First-principles data

r²SCAN+U predicts that CuNiAlF6 [P-31c] has a m_h* (ab plane) of 32 m_e and a hole effective mass along c of 20 m_e.
r2SCAN predicts that Ti [Ibam, #72] has an optical dielectric constant (real part, 633 nm) of 0.39 and an imaginary part of the dielectric constant at a wavelength of 633 nm of 32.
PBEsol predicts that Cs2KRhH6 [Fm-3m, #225] (remark: without LO-TO splitting) has a highest-frequency Γ mode without LO–TO splitting of 1854 1/cm.
r2SCAN predicts that CaLa2ZrO6 [R3, #146] has a root mean square atomic displacement (Ca, ∥ c, 298 K) of 0.080 angstrom, an rms displacement of Ca perpendicular to c at 298 K of 0.072 angstrom, a root mean square atomic displacement (La, ∥ c, 298 K) of 0.087 angstrom, an rms displacement of La perpendicular to c at 298 K of 0.074 angstrom, a root mean square atomic displacement (Zr, ∥ c, 298 K) of 0.071 angstrom and an rms displacement of Zr perpendicular to c at 298 K of 0.062 angstrom.
r2SCAN predicts that MoPt2-type VPt2 has a formation energy of -0.60 eV per atom. When it is measured, the formation enthalpy is -111.6 kJ/mol (direct synthesis calorimetry at 1473 K).
r2SCAN gives CaNi4Cu8 [I4/mmm] a reflectance at 450 nm of 56 %, a reflectance at 550 nm of 57 %, a reflectance at 633 nm of 59 % and a reflectance at 650 nm of 60 %.
r2SCAN predicts that Ca2Ag3TaO6 [C2/m, #12] has a static k value of 10.5.
r²SCAN+U+rVV10 and HSE06 gives NH4FePO4·H2O [Pc, #7] (remark: signs depend on the cell's orientation) an e11 coefficient of 0.06 C m⁻², an e12 coefficient of -0.07 C m⁻², an e13 coefficient of 0.38 C m⁻², an e15 coefficient of 0.06 C m⁻², an e24 coefficient of -0.05 C m⁻² and an e26 coefficient of 0.00 C m⁻².
r2SCAN predicts that Y3Ti2Al9 [Immm, #71] has an incompressibility of 87 GPa.
PBEsol predicts that Mg3Cd2HgTe6 [Cm] (+3% uniaxial strain along [100], other dimensions held) has an electron effective mass of 0.09 m_e.
r²SCAN+rVV10 predicts that C24H16Cu2FeI4N8 [P-1, #2] has an occupation n_2p per N atom of 3.5, an occupied N 2p band centre relative to the VBM of -5.30 eV, an occupation n_1s per H atom of 0.6, an occupied H 1s band centre relative to the VBM of -7.08 eV, an occupation n_5p per I atom of 4.9 and an occupied I 5p band centre relative to the VBM of -3.00 eV.
r2SCAN gives SrS2 [I4/mcm, #140] (T = 600 K) a cubic-to-harmonic force ratio in percent at classical thermal displacements of 27, a percentage of the inverse lifetime of heat-carrying phonons due to four-phonon collisions of 13 and an off-diagonal contribution to lattice thermal conductivity in percent of 8.
r²SCAN+U predicts that Ba4YCo3O12 [Cm, #8] has a net spin moment of 0.20 Bohr magnetons per atom.
r²SCAN+rVV10 gives Bi5Al3Cl12 [R-3c, #167] an aluminum electric field gradient (V_zz) of 0.73 ×10²¹ V/m², an asymmetry parameter of the electric field gradient at Al of 0.66, a magnitude of the Al quadrupole coupling constant of 2.60 MHz and a maximum aluminum nuclear quadrupole resonance (NQR) frequency of 0.729 MHz.
r2SCAN gives ZnScGaO4 [R3m] a B/G ratio of 2.69, a longitudinal sound velocity v_L of 7.35 km/s, a transverse sound velocity of 3.66 km/s, an average acoustic velocity of 4.11 km/s, a Debye temperature θ_D of 546 K and a glass limit of κ_lat of 1.6 W m-1 K-1.
PBEsol gives Rb4Na2PAs [P-6m2, #187] a frequency of the lowest Γ-point optical mode (negative values denote imaginary frequencies) of 48.31 1/cm.
r²SCAN+rVV10 and HSE06 gives C4H6CuN8 [P21/c, #14] a static k value of 4.4.
r²SCAN+rVV10 predicts that CuNiTe2 [P-4m2, #115] (remark: metallic, and in good metals electrons carry most of the heat) has a B/G ratio of 2.17, a longitudinal sound velocity v_L of 2.97 km/s, a transverse sound velocity of 1.59 km/s, an average acoustic velocity of 1.77 km/s, a Debye temperature θ_D of 190 K and a glass limit of κ_lat of 0.44 W m-1 K-1.
HSE06 predicts that B2 CaO (at 4 gigapascals) has a computed band gap of 4.49 eV. In experiments on CaO (Fm-3m) at ambient pressure, the band gap is 7.0 eV.
PET-OMat-S (machine-learned potential) gives ZrTaNiSi3 [Amm2] a frequency of the lowest Γ-point optical mode (negative values denote imaginary frequencies) of 126.8 1/cm.
r2SCAN gives LaZr2Rh2 [I4/mmm, #139] an ε_2^inter(0.5 eV) of 54, an ε_2^inter(0.75 eV) of 31, an ε_2^inter(1 eV) of 25, an ε_2^inter(1.25 eV) of 26, an ε_2^inter(1.5 eV) of 25 and an ε_2^inter(2 eV) of 21.
r²SCAN with the gap of HSE06, with independent particles gives Ga2Al3SeI9 [P1] an imaginary refractive index k of the film at 193 nm of 1.27 and a refractive index n of the film at 193 nm of 2.21.
r²SCAN+rVV10 predicts that Mg2TeS [P3m1, #156] has a m_h* (ab plane) of 0.71 m_e and a hole effective mass along c of 25 m_e.
HSE06 gives TlHg3F7 [C2/m, #12] a computed band gap of 3.10 eV.
r2SCAN predicts that Li6MgPb2 [P-3m1, #164] has a formation energy of -0.34 eV per atom.
HSE06 predicts that Ba3SrRhO6 [R-3c, #167] has a magnitude of the largest Rh magnetic moment within atomic spheres of 0.59 Bohr magnetons.
HSE06 predicts that hawleyite (CdS) has a computed band gap of 2.10 eV. As measured, it has a band gap of 2.42 eV (sphalerite, 298 K).
r2SCAN predicts that Zr2TaNbGe2 [Immm, #71] has a frequency of the lowest Γ-point optical mode (negative values denote imaginary frequencies) of 117.5 1/cm.
r2SCAN predicts that Mn2Au6Al [P42/mnm, #136] has an average Bader charge of Mn of 1.06 e, an average Bader charge of Au of -0.69 e and an average Bader charge of Al of 2.00 e.
r2SCAN predicts that CaMg4Sn5 [P4/mmm, #123] has an orbital-resolved DOS at E_F for Ca 3d (eV⁻¹ per Ca atom) of 0.36, an orbital-resolved DOS at E_F for Sn 5s (eV⁻¹ per Sn atom) of 0.063 and an orbital-resolved DOS at E_F for Sn 5p (eV⁻¹ per Sn atom) of 0.55.
r2SCAN predicts that La6Co2Pd [P-31m, #162] (P-31m ordered phase, 67% dissimilar pairs) has a unit-cell parameter a of 7.130 angstrom, a lattice constant c of 6.771 angstrom, a density of 5.891 g/cm^3 and a mean nearest-neighbour (NN) spacing of 2.777 angstrom.
HSE06 gives amorphous TiO2 (remark: a learned potential made the glass) a computed energy gap including localized tail states of 4.24 eV.